Calculated properties

r2SCAN+rVV10 gives GaCsGeTe4 [C2] a density of 4.87 g/cm³, an energy above competing phases of 28 meV/atom and a cohesive energy of 3.08 eV/atom.
GGA-PBEsol gives BaAu2 [P6/mmm] a density of states within about 0.2 eV of the Fermi level of 0.320 states/eV per atom, a mean Fermi velocity of 6.780 10⁵ m/s, a Drude plasma energy (mean over directions) of 4.210 eV, a Drude plasma energy (in the basal plane) of 4.605 eV, a Drude plasma energy (along c) of 3.280 eV and a resistivity times mean free path, ρλ (mean over directions) of 22.68 10⁻¹⁶ Ω m².
DFT-LDA gives RhCuO2 [C2/m] a volume of 11 Å³/atom. Experiment gives RhCuO2 (R-3m) a volume of 11.71 Å³/atom (diffraction).
HSE predicts that Ga2AlN3 [I-4m2] (+0.5% biaxial strain in the (001) plane) has a calculated band gap of 3.7 eV. In experiments on Ga2AlN3 (alloy, P63mc), the band gap is 4.09 eV (film, photoluminescence peak).